IrGe4 (0001) deposited on HgCdO2 (100) by r2SCAN+rVV10 => shortest nearest-neighbor distance across the interface 1.75 Å
V2Au3 in P4/nmm, (110) surface, 9.3 Å film by DFT (r2SCAN) (remark: not the ground state; doubtful) => largest atomic spin magnetic moment 2.469 Bohr magnetons
N2OTi2 in No. 1 by DFT (r2SCAN) => VB1–VB2 splitting 0.04 eV
magnesium cadmium telluride MgCd3Te4 in No. 215 by DFT (r2SCAN) => 300 K energy gap at the r²SCAN+rVV10 level 1.46 eV
cesium silver cadmium sulfide CsAgCdS2 in No. 66 by r2SCAN+rVV10 => density ρ 5.00 g/cc, formation energy ΔEcp relative to the most competing phases -9 meV atom⁻¹, cohesion energy 3.14 eV atom⁻¹
a-ITO (Sn:In = 60:40) by DFT (r2SCAN) (remark: a learned potential made the glass) => static dielectric constant 14.821
C10H8N2O8Se2V2 in No. 2 by r2SCAN+rVV10 => mean Bader charge on nitrogen atoms -1.36 e, mean Bader charge on hydrogen atoms 0.11 e, mean Bader charge on vanadium atoms 2.08 e, mean Bader charge on carbon atoms 0.21 e, mean Bader charge on oxygen atoms -1.07 e, mean Bader charge on selenium atoms 2.09 e
Hf-Fe-Ga compound Hf3Fe2Ga4 in No. 12 by DFT (r2SCAN) => principal component of the electric field gradient at the iron site 6.81 ×10²¹ V/m², Fe quadrupolar asymmetry parameter ηQ 0.30
Mg-Ni-Pd-In compound Mg3Ni2PdIn3 in No. 189 by DFT (r2SCAN) => Ni 3d electron count per atom (filled states) 9.0, band center ε_3d − EF of occupied Ni states -1.49 eV, Pd 4d electron count per atom (filled states) 9.6, band center ε_4d − EF of occupied Pd states -3.51 eV, In 5s electron count per atom (filled states) 1.4, band center ε_5s − EF of occupied In states -5.92 eV
Y4SeS5 in Immm by DFT (r2SCAN) => non-SOC r2SCAN band gap 0.75 eV
Ni (111) deposited on YOF (0001) by r2SCAN+rVV10 => shortest nearest-neighbor distance across the interface 2.24 Å, interfacial dipole 1.12 eV
tin(IV) selenide in No. 61 by BLYP => density of electronic states g(E) within roughly 0.4 eV on either side of the Fermi level 0.292 states/eV per atom
copper(II) selenite in No. 2 by DFT (r2SCAN) => volume per atom 14 Å³ per atom [measured: volume = 13.20 Å³/atom (diffraction)]
manganese mononitride in No. 139 by DFT (PBEsol) => volume per atom 8 Å³ per atom
Cr-Mn-Fe-Ga compound CrMnFeGa in No. 216 by DFT (r2SCAN) => Ga 4s electron count per atom (filled states) 1.2, band center ε_4s − EF of occupied Ga states -7.45 eV, Ga 4p electron count per atom (filled states) 2.8, band center ε_4p − EF of occupied Ga states -3.51 eV
zirconium rhodium sulfide Zr3RhS in No. 63 by DFT (r2SCAN) => Zr 4d electron count per atom (filled states) 3.0, band center ε_4d − EF of occupied Zr states -2.37 eV, Rh 4d electron count per atom (filled states) 8.2, band center ε_4d − EF of occupied Rh states -3.19 eV, S 3p electron count per atom (filled states) 4.5, band center ε_3p − EF of occupied S states -5.92 eV